radium neptunium sulfide Ra$_{2}$NpS$_{4}$ (#55)
functional: r2SCAN+rVV10
volume per atom: 30.9 Å3/atom

GeS$_{2}$ (#137)
functional: DFT (LDA)
calculated smallest valence-to-conduction band gap at the same k-point: 1.233 eV

ordered FrRb$_{3}$Te$_{1.5}$Se$_{0.5}$ (#42)
functional: DFT-r2SCAN
m$_{e}$*: 0.31 m0

Sb$_{2}$STe$_{2}$ (#166), Ge-for-Sb substitution, 1-in-14 replacement
functional: rVV10
calculated HOMO-LUMO energy gap ΔE$_{HL}$: 0.000 eV

Cu$_{2}$MgSiS$_{4}$ (010)/GaSb (110) junction
functional: r2SCAN+rVV10 with HSE06 band edges
valence band lineup (Cu$_{2}$MgSiS$_{4}$ measured from GaSb): -1.31 eV
conduction band lineup (Cu$_{2}$MgSiS$_{4}$ measured from GaSb): 1.18 eV

C$_{14}$H$_{18}$N$_{4}$ (#7)
functional: r2SCAN+rVV10 shifted to the HSE06 gap
real part of the refractive index at 589 nm with the electric field 11° off the a axis: 1.63
index of refraction at 589 nm for light polarized 32° from the c-axis: 1.99
refractive index n along [010] at λ = 589 nm: 2.01

KC$_{3}$O$_{4}$N$_{3}$ (#12), negative charge carriers (e⁻)
functional: HSE06+SOC
Seebeck coefficient α for a doping density of 1e+18/cm³ at 300 K: -567 uV/K
Seebeck coefficient α for a doping density of 1e+19/cm³ at 300 K: -370 uV/K
Seebeck coefficient α for a doping density of 1e+20/cm³ at 300 K: -184 uV/K
Seebeck coefficient α for a doping density of 1e+21/cm³ at 300 K: -58 uV/K

Y-Ga compound YGa$_{4}$ (#74)
functional: DFT-r2SCAN
resistivity × MFP, worst axis: 19.6 ×10⁻¹⁶ Ω m²

Ca-Au-Zn-Al compound CaAuZnAl$_{2}$ (#44)
functional: DFT-r2SCAN
free-carrier plasma frequency: 6.27 eV
RMS Fermi velocity: 8.81 ×10⁵ m/s
interconnect figure of merit ρλ: 11.3 ×10⁻¹⁶ Ω m²
lowest plasma frequency ω$_{p}$: 5.84 eV
max. plasma freq.: 6.54 eV
best-axis ρλ: 10.5 ×10⁻¹⁶ Ω m²

LiCd2GaS4 (I-42m)
functional: TASK
m$_{h}$* (harmonic average over directions): 0.618 m0

Ti2Pd8As (Immm)
functional: DFT-r2SCAN
principal component of the electric field gradient at the titanium site: -2.74 ×10²¹ V/m²
asymmetry parameter of the electric field gradient at Ti: 0.32
magnitude of C$_{Q}$(Ti): 16.3 MHz
highest Ti NQR frequency: 3.46 MHz
principal component of the electric field gradient at the arsenic site: 9.32 ×10²¹ V/m²
asymmetry parameter of the electric field gradient at As: 0.72

LiAu3ZrTe4 (P-43m)
functional: r2SCAN+rVV10 shifted to the HSE06 gap
refractive index extrapolated to infinite wavelength: 3.08
high-frequency relative permittivity: 9.49
refractive index at 589 nm: 3.77
direct optical absorption onset E$_{onset}$ at 1 μm⁻¹: 1.69 eV
calculated absorption onset relative to the band gap: 0.03 eV
direct optical absorption onset E$_{onset}$ at 10 μm⁻¹: 2.27 eV

Fr-Rb-Ga compound FrRb$_{2}$Ga$_{9}$ (#119)
functional: DFT-r2SCAN
m$_{e}$*: 0.42 m0

Ca-Zn-Ga compound Ca$_{3}$ZnGa$_{2}$ (#123)
functional: DFT-r2SCAN
average Ca Bader charge: 1.30 e
average Zn Bader charge: -1.22 e
average Ga Bader charge: -1.34 e

ordered Hf$_{0.5}$Zr$_{0.5}$O$_{2}$ (#7), defect pair of a Si-for-Hf substitution and an Al-for-Hf substitution, ordered alloy structure
functional: DFT-HSE06
total spin moment for q = 0: 1 μB
total spin moment for q = -1: 0 μB

rhodium silver antimonide Rh$_{3}$Ag$_{2}$Sb (#164), (0001) biaxial strain, ε = +1.2%
functional: DFT-HSE06
average DOS within approximately ±0.2 eV of the Fermi level: 0.577 states/eV per atom
strain energy: 4.651 meV atom⁻¹
mean biaxial stress (tension positive): 3.792 GPa

Mn-Fe compound MnFe$_{3}$ (#223)
functional: DFT-r2SCAN
volume per atom: 12.2 Å3/atom

NaH2N (P-421m)
functional: r2SCAN+rVV10
remark: doubtful: it includes the strain energy of another functional's geometry
E$_{form}$: -0.46 eV atom⁻¹
expt.: NaH2N (Fddd): formation enthalpy -123.8 kJ/mol (298.15 K)

Zr3SSe5 (P31m), sheet, 1 layer
functional: rev-vdW-DF2
surface ionisation energy: 5.86 eV

Ba-Co-Zn-Ga compound BaCoZnGa$_{2}$ (#123)
functional: r2SCAN+SOC
m$_{L}$(Co) with spins along the c direction: 0.039 μB
orbital moment per Co atom (M ∥ a): 0.036 μB

tungsten molybdenum selenide W$_{2}$MoSe$_{6}$ (#187)
functional: r2SCAN and r2SCAN+rVV10
high-frequency relative permittivity: 11.5
lattice contribution to the permittivity ε$_{latt}$: 0.18
optical index n: 3.39
birefringence magnitude: 1.434
sub-bandgap reflectance: 0.297
α$_{el}$: 35.6 Å³ per formula unit

glauberite Na$_{2}$Ca(SO$_{4}$)$_{2}$
functional: DFT-r2SCAN
volume per atom: 12.6 Å3/atom
expt.: volume 12.88 Å³/atom (diffraction)

Sc-Cu-Sn compound Sc$_{2}$Cu$_{2}$Sn (#65)
functional: DFT-r2SCAN
average Sc Bader charge: 1.52 e
average Cu Bader charge: -0.96 e
average Sn Bader charge: -1.13 e

Cu2Ga2Se3S (C2), at 3 GPa
functional: DFT-HSE06
min. optical phonon freq. at Γ (imag. as negative): 62.76 cm⁻¹

C$_{14}$H$_{20}$O$_{4}$ (#2)
functional: r2SCAN+rVV10
C45: 0.3 GPa
C46: 0.7 GPa
C56: -0.6 GPa

ordered Hf$_{0.5}$Zr$_{4.5}$Sn (#123)
functional: DFT-r2SCAN
nearest-neighbour Hf–Zr distance: 3.13 Å
nearest-neighbour Zr–Sn distance: 3.13 Å
Zr–Zr nearest-neighbor distance: 3.13 Å

Au-Ag compound Au$_{7}$Ag$_{2}$ (#162)
functional: DFT-HSE06
volume per atom: 17.5 Å3/atom

SbTe (#164)
functional: r2SCAN+rVV10
Te 5p orbital occupancy per atom: 4.2
occupied Te 5p band center relative to the Fermi level: -3.23 eV

thallium uranium oxide Tl$_{2}$UO$_{4}$ (#139)
functional: r2SCAN shifted to the HSE06 gap+SOC
refractive index extrapolated to infinite wavelength: 2.21
high-frequency relative permittivity: 4.87
refractive index at 589 nm: 2.29
birefringence in the long-wavelength limit: 0.084
Δn at 589 nm: 0.080
Abbe number V$_{d}$: 20

Sr3Al2As4 (C2/c), interstitial As
functional: DFT-HSE06
(+1/0) thermodynamic transition level above the valence band edge: 0.34 eV
donor ionization energy (+1/0): 1.43 eV

CH$_{3}$N$_{2}$ORb (#61)
functional: r2SCAN+rVV10
elastic shear modulus: 12.6 GPa
Young modulus: 32.6 GPa
Poisson's ratio: 0.29
ρ: 2.68 g/cm^3
hydrostatic bulk modulus: 25.5 GPa
A$_{U}$: 0.32

Fe2Al3 (P-3m1)
functional: PET-OMat-S (machine-learned potential)
remark: not the ground state
min. optical phonon freq. at Γ (imag. as negative): 109.2 cm⁻¹